DFT results

Formula; Symmetry; experimental value; Functional; Result
La2Hf2O7; C2/m; La2Hf2O7 (Fd-3m): linear thermal expansion coefficient = 8.76 10⁻⁶/K, heat capacity = 229.4 J/(mol K) (298.15 K, adiabatic calorimetry), standard entropy = 246.9 J/(mol K) (298.15 K, adiabatic calorimetry); PBEsol; "lowest q = 0 optical phonon frequency ν_opt (minus sign if imaginary) 73.64 cm^-1; mean electronic dielectric constant ε_∞ 3.741; directionally averaged linear coefficient of thermal expansion (CTE) at 300 K 0.327 ×10⁻⁶ K⁻¹; Gruneisen gamma at 300 K 0.051; heat capacity at constant pressure (300 K) 222.1 J/(mol K); 298.15 K entropy 266.3 J/(mol K)"
BaSb; C2/m; -; PET-OMAD-S (machine-learned potential); "lowest q = 0 optical phonon frequency ν_opt (minus sign if imaginary) 48.34 cm^-1; directionally averaged linear coefficient of thermal expansion (CTE) at 300 K 16.20 ×10⁻⁶ K⁻¹; Gruneisen gamma at 300 K 1.341; heat capacity at constant pressure (300 K) 50.12 J/(mol K); 298.15 K entropy 100.56 J/(mol K)"
MgMoO4; Cmcm; MgMoO4 (C2/m): heat capacity = 110.9 J/(mol K) (296.39 K), standard entropy = 118.9 J/(mol K) (298 K); PET-OMAD-S (machine-learned potential); "lowest q = 0 optical phonon frequency ν_opt (minus sign if imaginary) 101.0 cm^-1; directionally averaged linear coefficient of thermal expansion (CTE) at 300 K 13.14 ×10⁻⁶ K⁻¹; Gruneisen gamma at 300 K 0.908; heat capacity at constant pressure (300 K) 111.60 J/(mol K); 298.15 K entropy 112.92 J/(mol K)"
RbLiS; P4/nmm; -; PBEsol; "lowest q = 0 optical phonon frequency ν_opt (minus sign if imaginary) 74.99 cm^-1; directionally averaged linear coefficient of thermal expansion (CTE) at 300 K 27.60 ×10⁻⁶ K⁻¹; linear thermal expansion coefficient perpendicular to the c axis at 300 K 28.74 ×10⁻⁶ K⁻¹; linear expansion coefficient α_∥c at 300 K 25.31 ×10⁻⁶ K⁻¹; Gruneisen gamma at 300 K 1.347; heat capacity at constant pressure (300 K) 70.86 J/(mol K)"
ScInAl2N4; P2/m; -; PBEsol; "lowest q = 0 optical phonon frequency ν_opt (minus sign if imaginary) 152.0 cm^-1; mean electronic dielectric constant ε_∞ 7.629; directionally averaged linear coefficient of thermal expansion (CTE) at 300 K 8.518 ×10⁻⁶ K⁻¹; Gruneisen gamma at 300 K 1.866; heat capacity at constant pressure (300 K) 150.72 J/(mol K); 298.15 K entropy 123.68 J/(mol K)"
CuPd; P-6m2; -; PBEsol; "lowest q = 0 optical phonon frequency ν_opt (minus sign if imaginary) 107.1 cm^-1; directionally averaged linear coefficient of thermal expansion (CTE) at 300 K 12.05 ×10⁻⁶ K⁻¹; linear thermal expansion coefficient perpendicular to the c axis at 300 K 12.93 ×10⁻⁶ K⁻¹; linear expansion coefficient α_∥c at 300 K 10.30 ×10⁻⁶ K⁻¹; Gruneisen gamma at 300 K 2.200; heat capacity at constant pressure (300 K) 49.22 J/(mol K)"
Sc3In2YN6; P2/m; -; PET-OMAD-S (machine-learned potential); "lowest q = 0 optical phonon frequency ν_opt (minus sign if imaginary) 123.2 cm^-1; directionally averaged linear coefficient of thermal expansion (CTE) at 300 K 10.09 ×10⁻⁶ K⁻¹; Gruneisen gamma at 300 K 2.020; heat capacity at constant pressure (300 K) 246.7 J/(mol K); 298.15 K entropy 245.0 J/(mol K)"
AuAlS2; C2; -; PBEsol; "lowest q = 0 optical phonon frequency ν_opt (minus sign if imaginary) 49.16 cm^-1; directionally averaged linear coefficient of thermal expansion (CTE) at 300 K 9.822 ×10⁻⁶ K⁻¹; Gruneisen gamma at 300 K 0.526; heat capacity at constant pressure (300 K) 88.16 J/(mol K); 298.15 K entropy 125.76 J/(mol K)"
InGaAl3N5; Imm2; -; PET-OMAD-S (machine-learned potential); "lowest q = 0 optical phonon frequency ν_opt (minus sign if imaginary) 101.0 cm^-1; directionally averaged linear coefficient of thermal expansion (CTE) at 300 K 3.287 ×10⁻⁶ K⁻¹; Gruneisen gamma at 300 K 0.722; heat capacity at constant pressure (300 K) 169.6 J/(mol K); 298.15 K entropy 150.5 J/(mol K)"
Hf2NbAlC4; Pmmm; -; PBEsol; "lowest q = 0 optical phonon frequency ν_opt (minus sign if imaginary) 67.41 cm^-1; directionally averaged linear coefficient of thermal expansion (CTE) at 300 K 7.759 ×10⁻⁶ K⁻¹; Gruneisen gamma at 300 K 2.096; heat capacity at constant pressure (300 K) 152.64 J/(mol K); 298.15 K entropy 149.20 J/(mol K)"
CaMoS4; I41/a; -; PBEsol; "lowest q = 0 optical phonon frequency ν_opt (minus sign if imaginary) 24.19 cm^-1; directionally averaged linear coefficient of thermal expansion (CTE) at 300 K 13.36 ×10⁻⁶ K⁻¹; Gruneisen gamma at 300 K 1.042; heat capacity at constant pressure (300 K) 136.98 J/(mol K); 298.15 K entropy 203.64 J/(mol K)"
Heusler YCu2In; Fm-3m; -; PBEsol; "lowest q = 0 optical phonon frequency ν_opt (minus sign if imaginary) 107.7 cm^-1; directionally averaged linear coefficient of thermal expansion (CTE) at 300 K 15.88 ×10⁻⁶ K⁻¹; Gruneisen gamma at 300 K 2.002; heat capacity at constant pressure (300 K) 100.28 J/(mol K); 298.15 K entropy 160.36 J/(mol K)"